DD-r2SCANH+SOC gives MgCd2ZnO4 (C2/m) a calculated widest gap near the Fermi level of 2.897 eV and a calculated gap between filled and empty levels of 2.897 eV.
r2SCAN0 predicts that ZnGeO<sub>3</sub> (Pnma) has a calculated widest gap near the Fermi level of 5.541 eV and a calculated gap between filled and empty levels of 5.541 eV.
r²SCAN gives a neutral P vacancy (V<sub>P</sub>) (site 3 of 8) in ordered In<sub>0.375</sub>Al<sub>0.625</sub>P (R3m) (supercell of 48 atoms) (remark: doubtful) a calculated widest gap near the Fermi level of 0.499 eV.
PBEsol predicts that a Rb atom occupying a Cs lattice site (Rb<sub>Cs</sub>) in CsAuNH<sub>3</sub> (C2/c) (substituted fraction x = 1/8) has a calculated widest gap near the Fermi level of 0.515 eV and a calculated gap between filled and empty levels of 0.515 eV.
HSE06 predicts that K substituting for La in La2Sn2O7 (Fd-3m) (1 in 8) has a calculated widest gap near the Fermi level of 2.812 eV, a calculated gap between filled and empty levels of 1.031 eV, a net spin moment of the cell of 2 μB and a largest spin moment on one atom of 0.471 μB. Measurements on undoped La2Sn2O7 (pyrochlore, Fd-3m) find a band gap of 4.3 eV.
WC predicts that a Sb atom occupying a Te lattice site (Sb<sub>Te</sub>) (6-fold site) in BaYCuTe<sub>3</sub> (Cmcm) (substituted fraction x = 1/18) has a calculated widest gap near the Fermi level of 0.381 eV and a calculated gap between filled and empty levels of 0.000 eV.
evGW0@r2SCAN predicts that a neutral Cl vacancy (site 1 of 3) in CsAlCl4 (Pnma) (24-atom cell) (remark: doubtful) has a calculated widest gap near the Fermi level of 4.436 eV.
r2SCAN+D3(BJ)-ATM predicts that an As atom occupying a Te lattice site (As<sub>Te</sub>) in Fr<sub>2</sub>ZnTe<sub>2</sub> (C2/c) (substituted fraction x = 1/12) has a calculated widest gap near the Fermi level of 1.357 eV and a calculated gap between filled and empty levels of 0.689 eV.
HSE06 gives a neutral Cu vacancy (V<sub>Cu</sub>) in a sheet of CuAlTe<sub>2</sub> (supercell of 36 atoms) a calculated widest gap near the Fermi level of 1.757 eV and a largest spin moment on one atom of 0.095 μB.
MN12-SX gives GaAlAsSb (P1) a calculated widest gap near the Fermi level of 1.066 eV and a calculated gap between filled and empty levels of 1.066 eV.
HSE06 gives Y<sub>3</sub>Sc<sub>2</sub>In<sub>2</sub>N<sub>7</sub> (R3m) a calculated widest gap near the Fermi level of 1.890 eV and a calculated gap between filled and empty levels of 1.890 eV.
LDA+U+SOC predicts that GdH<sub>2</sub>O<sub>2</sub>Cl (P2<sub>1</sub>/m) has a calculated widest gap near the Fermi level of 4.350 eV and a calculated gap between filled and empty levels of 4.350 eV.
GAM predicts that ordered Sc<sub>0.75</sub>Ga<sub>0.25</sub>N (C2/m) has a calculated widest gap near the Fermi level of 0.571 eV and a calculated gap between filled and empty levels of 0.571 eV.
LDA predicts that a Se atom occupying a Si lattice site (Se<sub>Si</sub>) in orthorhombic SiS<sub>2</sub> (substituted fraction x = 1/12) has a calculated widest gap near the Fermi level of 1.909 eV and a calculated gap between filled and empty levels of 1.909 eV.
HSE06 predicts that KHTeOF<sub>4</sub> (P2<sub>1</sub>) has a calculated widest gap near the Fermi level of 6.717 eV and a calculated gap between filled and empty levels of 6.717 eV.
r2SCAN+rVV10 gives AgSbS<sub>2</sub> (P-1) a calculated widest gap near the Fermi level of 1.476 eV and a calculated gap between filled and empty levels of 1.476 eV. Experiment gives AgSbS2 (miargyrite, monoclinic, Cc) a band gap of 1.72 eV (powder, diffuse reflectance spectroscopy).